DFT results

Ca2ZrTiSi2O10 (P-1, no. 2), 300 K by r2SCAN meta-GGA → third-order force as a percentage of the second-order force for classical thermal displacements 14, percent of heat-carrying phonon scattering due to four-phonon processes 14, coherences' conductivity κC as a percentage of total lattice thermal conductivity 18
HfSiO4 (I4_1/amd, no. 141), interstitial N (N_i) by DD-RSH-CAM → ε(+3/+5) − Ev 1.47 eV, Ec − ε(+3/+5) 7.44 eV, acceptor ionization energy (-1/0) 4.30 eV, Ec − ε(-1/0) 4.62 eV, ε(-3/-1) − Ev 6.09 eV, Ec − ε(-3/-1) 2.83 eV
La5Pd6In11 (Cmmm) by r2SCAN meta-GGA → (ρλ)_max (worst transport axis) 75.8 ×10⁻¹⁶ Ω m²
La8As3Se5 (R-3m, no. 166) by r2SCAN+rVV10 → wavelength at the reflectance minimum 720 nm, minimum reflectance of the dip 6 %
VTe4O12 (P1, no. 1) by r2SCAN meta-GGA → elastic stiffness constant C44 34.9 GPa, elastic stiffness constant C55 34.5 GPa, elastic stiffness constant C66 60.5 GPa, elastic stiffness constant C14 -2.5 GPa, elastic stiffness constant C15 1.9 GPa, elastic stiffness constant C16 -6.7 GPa
La3Sb2Te (P-3m1, no. 164) by DFT-LDA → D(E) averaged from about 0.2 eV below to about 0.2 eV above EF 0.315 states/eV per atom
Mn3CP (Cmcm, no. 63) by r2SCAN meta-GGA → Fermi-level DOS projected onto Mn 3d orbitals (per eV per Mn atom) 0.59, Fermi-level DOS projected onto C 2p orbitals (per eV per C atom) 0.066, Fermi-level DOS projected onto P 3p orbitals (per eV per P atom) 0.10
Nb2Se(001)/BaSiF6(10-10) by r2SCAN+rVV10 → shortest interatomic distance across the interface 2.33 angstrom, interfacial dipole shift 0.468 eV
Sn2HgS3 (I4/mmm, no. 139) by GGA-PBEsol → elastic stiffness constant C33 98.77 GPa, elastic stiffness constant C44 10.24 GPa, VRH Poisson's ratio 0.360, longitudinal wave speed cL in a polycrystal 3.740 km/s, polycrystalline transverse sound velocity 1.750 km/s, Debye temperature from elastic constants 208.1 K
Rb2LiZnF6 (R-3m, no. 166) by r2SCAN meta-GGA → calculated VBM–CBM gap 0.0 eV
PtF3 (R-3, no. 148) by r2SCAN meta-GGA → F atomic magnetic moment μ(F) 0.06 μ_B
EuCrSb3 (Pbcm, no. 57) by PBE+U → cell volume per atom 26 Å3/atom
wurtzite ZnTe (P6_3mc, no. 186), -0.75% axial strain in the [11-20] direction by r2SCAN meta-GGA → calculated VBM–CBM gap 1.8 eV; vs measured: ZnTe (P63mc): band gap = 2.3 eV (nanostructure, micro-photoluminescence of single nanowires at room temperature)
Nb(110)/sinoite-type Si2N2O(010) interface by r2SCAN+rVV10 with HSE06 band edges → electron barrier height 3.60 eV
CaScPd (P4/nmm, no. 129) by r2SCAN meta-GGA → reflectance at 450 nm 40 %, reflectance at 550 nm 54 %, reflectance at 633 nm 60 %, reflectance at 650 nm 61 %
DyNi9In2 (P4/mbm, no. 127) by r2SCAN meta-GGA → total magnetic moment μ_tot excluding 4f electrons 0.00 μB per formula unit
CoMnWO6 (P-31c, no. 163) by r2SCAN+U → Co atomic magnetic moment μ(Co) 2.65 μ_B, Mn atomic magnetic moment μ(Mn) -2.56 μ_B
Ba2InGaN (P2_1/m, no. 11) by r2SCAN+rVV10 → reflectance at 450 nm 34 %, reflectance at 550 nm 38 %, reflectance at 633 nm 35 %, reflectance at 650 nm 37 %
HfPt4Se7Te3 (P3m1, no. 156) by DFT-LDA (remark: doubtful: it includes the strain energy of another functional's geometry) → ΔHf -0.6 eV/atom
Rb2HgPdF6 (Fm-3m) by r2SCAN meta-GGA → avg. Bader charge (Rb) 0.92 e, avg. Bader charge (Hg) 1.30 e, avg. Bader charge (Pd) 1.30 e, avg. Bader charge (F) -0.74 e
SrPbTe2 (I4_1/amd, no. 141) by r2SCAN+rVV10 → ρ 6.39 g/cc, cohesive energy 3.76 eV/atom
Hf3Ta2N5 (C2/m, no. 12), (001) biaxial strain, ε = +3.6% by GGA-PBEsol → D(E) averaged from about 0.2 eV below to about 0.2 eV above EF 0.321 states/eV per atom, strain energy per atom 47.07 meV per atom, half-trace of the in-plane stress tensor (compression negative) 18.39 GPa
amorphous Si77Y18B5 oxide by r2SCAN+rVV10 (remark: a learned potential made the glass; this method failed its lab check; its conductivities tend to be low) → thermal conductivity at 100 K from Allen-Feldman theory 0.391 W m⁻¹ K⁻¹, thermal conductivity at 150 K from Allen-Feldman theory 0.528 W m⁻¹ K⁻¹, thermal conductivity at 200 K from Allen-Feldman theory 0.625 W m⁻¹ K⁻¹, thermal conductivity at 250 K from Allen-Feldman theory 0.695 W m⁻¹ K⁻¹, thermal conductivity at 400 K from Allen-Feldman theory 0.825 W m⁻¹ K⁻¹, thermal conductivity at 500 K from Allen-Feldman theory 0.873 W m⁻¹ K⁻¹
sapphire (Al2O3), complex of a Mg-on-Al substitution and a C-on-Al substitution (MgAl–CAl) by HSE06 hybrid DFT → ε(+2/+3) − Ev 0.08 eV, Ec − ε(+2/+3) 8.03 eV, ε(+1/+2) − Ev 0.57 eV, Ec − ε(+1/+2) 7.54 eV, ε(0/+1) − Ev 0.98 eV, donor ionization energy (0/+1) 7.12 eV